First-principles data

We ran HSE06+SOC on holes in Ca2GaGeN [P21/m] and found that its Seebeck coefficient at 600 K (doping 1e+18 per cm³) is 313 μV/K, its Seebeck coefficient at 600 K (doping 1e+19 per cm³) is 292 μV/K and its Seebeck coefficient at 600 K (doping 1e+20 per cm³) is 131 μV/K.
We ran MACE-MPA-0 (machine-learned potential) on La₄Co₂Zn₂BC [I4/mmm] and found that its lowest optical phonon at the zone centre (negative if imaginary) is -46.63 cm⁻¹.
When BaAlGeH [P3m1] (uniaxially strained by +0.5% along [0001]) is calculated with PBEsol (remark: doubtful), the mean electronic relative permittivity is 15.28 and the long-wavelength refractive index (mean over directions) is 3.908.
We ran MACE-MPA-0 (machine-learned potential) on Ce₃Pt₄Ge₂Si₂ [Immm] and found that its volume is 20 Å³/atom.
We ran r2SCAN+rVV10 on LiSrAcS₃ [P2₁/m] and found that its energy above hull is 99 meV/atom, its cohesive energy is 4.96 eV/atom, its density is 4.42 g/cm³ and its formation energy with spin-orbit coupling is -2.187 eV/atom.
When Ta₂Co₃Ru₃ [Pmmm] is calculated with r2SCAN (remark: metallic, and in good metals electrons carry most of the heat), the bulk over shear modulus is 1.88, the longitudinal sound speed is 5.49 km/s, the transverse sound speed is 3.06 km/s, the mean sound speed is 3.41 km/s, the Debye temperature is 426 K and the minimum lattice thermal conductivity is 1.1 W/(m K).
We ran r2SCAN on La₂RhPd₃Ge₄ [P-4m2] and found that its volume is 19 Å³/atom.
We ran r2SCAN on ScNbSi [I4/mmm] and found that its quadrupole coupling size (Nb) is 21.6 MHz, its highest NQR line (Nb) is 3.56 MHz, its field gradient Vzz (Si) is -1.21 ×10²¹ V/m² and its field gradient's asymmetry (Si) is 0.00.
When BaPd₅ (10-10) [P6/mmm] (outermost layer BaPd, subsurface Pd and, on the other side, outermost layer Pd, subsurface 2 Pd) is calculated with r2SCAN, the mean surface energy is 1.27 J/m² and the mean tensile surface stress averaged over directions is 0.8 N/m.
We ran TPSS on ordered Cs₀.₅K₀.₅S [P-62m] (remark: doubtful: it includes the strain energy of another functional's geometry) and found that its energy of mixing from KS and CsS in the P-62m structure is 9.247 meV/atom.
We ran r2SCAN on BaEu₂PtO₅ [P-4b2] and found that its volume is 15 Å³/atom. In the lab, it shows a volume of 14.51 Å³/atom (diffraction).
We ran r2SCAN on Ca₂Au₆Sb [P-3m1] and found that its shear modulus is 15.5 GPa, its Young's modulus is 43.8 GPa, its Poisson ratio is 0.41, its density is 11.7 g/cm³, its hydrostatic bulk modulus is 85.2 GPa and its universal anisotropy index is 5.9.
We ran r2SCAN on ZrTaNb₂ [Fm-3m] and found that its wavelength (dip in reflectance) is 540 nm and its reflectance (dip in reflectance) is 40 %.
We ran r2SCAN on calcium hydroxide [C2/c] and found that its rms displacement at 298 K (Ca, a) is 0.098 Å, its rms displacement at 298 K (Ca, b) is 0.091 Å, its rms displacement at 298 K (Ca, c) is 0.087 Å, its rms displacement at 298 K (O, a) is 0.106 Å, its rms displacement at 298 K (O, b) is 0.103 Å and its rms displacement at 298 K (O, c) is 0.106 Å.
We ran r2SCAN+rVV10 on the V₂GaC(0001) (P6₃/mmc)/HfSiS(001) (P4/nmm) interface and found that its work of separation is 2.94 J/m², its shortest distance across is 2.35 Å and its contact potential is 0.09 eV.
When FeRhIr₂ [P4/mmm] is calculated with r2SCAN, the mean interband ε2 from 800 to 2500 nm is 92.